{"formula": "CrB", "sg": "Cmcm", "case": "(001) surface, 14.5 Å film", "lab value": "bulk CrB (orthorhombic, Bf type, Cmcm): band gap 0 eV (metallic, no gap)", "xc": "PBEsol", "calculated band gap [eV]": 0.00}
{"formula": "AlBAs2", "sg": "R3m", "xc": "HSE06", "calculated band gap [eV]": 1.21}
{"formula": "Al2GaP2Sb", "sg": "P3m1", "case": "+3% [0001] uniaxial strain, lateral dimensions fixed", "xc": "PBEsol", "remark": "doubtful: the gap is so narrow that the bands may be crossed or inverted", "calculated band gap [eV]": 0.07}
{"formula": "InCuGeSiAs4", "sg": "I-4", "xc": "HSE06", "calculated band gap [eV]": 0.94}
{"formula": "IrPd2Te6", "sg": "P-31m", "xc": "r2SCAN+rVV10", "calculated band gap [eV]": 0.00}
{"formula": "CuNbZrLi", "sg": "Pmm2", "case": "(010) slab, slab thickness = 10.9 Å", "xc": "PBE", "calculated band gap [eV]": 0.00}
{"formula": "Zn11Ni6Lu2", "sg": "R32", "xc": "r2SCAN", "calculated band gap [eV]": 0.00}
{"formula": "Sc2CdSe4", "sg": "Fd-3m", "xc": "DD-r2SCANH with spin-orbit coupling", "calculated band gap [eV]": 1.47}
{"formula": "BiLiTe2", "sg": "I4_1/amd", "xc": "HSE06", "calculated band gap [eV]": 0.63}
{"formula": "antifluorite Li2Se", "sg": "Fm-3m", "xc": "LDA", "calculated band gap [eV]": 3.34}
{"formula": "NaH3Se2", "sg": "P2_1", "xc": "DD-RSH-CAM with spin-orbit coupling", "calculated band gap [eV]": 4.56}
{"formula": "PbCl2", "sg": "Fm-3m", "lab value": "PbCl2 (orthorhombic, Pnma): band gap 4.88 eV (298 K)", "xc": "an optimally tuned hybrid with spin-orbit coupling", "calculated band gap [eV]": 4.50}
{"formula": "Ti3Cu", "sg": "Pm-3n", "case": "on the lattice of Ti3Au", "xc": "rVV10", "calculated band gap [eV]": 0.00}
{"formula": "K3Ag2O4", "sg": "C2/m", "xc": "HSE06", "calculated band gap [eV]": 2.13}
{"formula": "AlGaO3", "sg": "R3c", "lab value": "AlGaO3 (alloy, R-3c): band gap 6.45 eV (film, XPS energy-loss onset)", "xc": "PBEsol", "calculated band gap [eV]": 3.88}
{"formula": "Na3AsSe3", "sg": "P2_13", "case": "-2.4% (001) biaxial strain", "xc": "HSE03", "calculated band gap [eV]": 2.63}
{"formula": "Ge3Hf3N8", "sg": "P-6", "xc": "PBE0", "calculated band gap [eV]": 3.41}
{"formula": "Pt5La", "sg": "P6/mmm", "case": "at the lattice parameters of LaZn5", "lab value": "unstrained Pt5La (CaCu5 type, P6/mmm): band gap 0 eV (a metal, no gap)", "xc": "PBE", "calculated band gap [eV]": 0.00}
{"formula": "RaCa2Cl6", "sg": "P-31m", "xc": "HSE06", "calculated band gap [eV]": 6.85}
{"formula": "IrOsFe2", "sg": "Fm-3m", "xc": "r2SCAN", "calculated band gap [eV]": 0.00}
{"formula": "Cs3HgAsS", "sg": "P63mc", "xc": "HSE06", "calculated band gap [eV]": 1.81}
{"formula": "ScAg3F2Cl4", "sg": "I4/mmm", "xc": "rSCAN", "calculated band gap [eV]": 3.00}
{"formula": "SnIrAs", "sg": "P2_1/c", "xc": "HSE06", "calculated band gap [eV]": 0.16}
{"formula": "ordered In0.5Ga0.5As", "sg": "P3m1", "case": "+1.6% (0001) biaxial strain", "lab value": "In0.5Ga0.5As (alloy): band gap 0.8 eV (polycrystal, 100 K, direct, n = 5e16 to 2.5e18 cm-3, photoconductivity)", "xc": "vdW-DF", "calculated band gap [eV]": 0.00}
{"formula": "HgI2", "sg": "C2/m", "lab value": "HgI2 (red tetragonal, P42/nmc): band gap 2.1 eV (300 K)", "xc": "HSE06", "calculated band gap [eV]": 2.92}
{"formula": "CaMnZnP2", "sg": "P2/m", "xc": "r2SCAN", "calculated band gap [eV]": 1.02}
{"formula": "VTl3Se4", "sg": "I-43m", "xc": "GW (G0W0 from PBE)", "calculated band gap [eV]": 2.69}
{"formula": "Cs2Te2O5", "sg": "Amm2", "xc": "HSE06", "calculated band gap [eV]": 3.17}
{"formula": "nickeline (NiAs)", "case": "-2.4% (0001) biaxial strain", "lab value": "unstrained NiAs (niccolite, P63/mmc): band gap 0 eV (metallic, no gap)", "xc": "RPBE+SOC", "calculated band gap [eV]": 0.00}
{"formula": "RhSrIO6", "sg": "P312", "xc": "HSE06", "calculated band gap [eV]": 3.36}
{"formula": "MnCrO4H2", "sg": "Cc", "xc": "r2SCAN+U", "calculated band gap [eV]": 1.06}
{"formula": "PaBiO4", "sg": "P4/mmm", "xc": "HSE06", "calculated band gap [eV]": 2.91}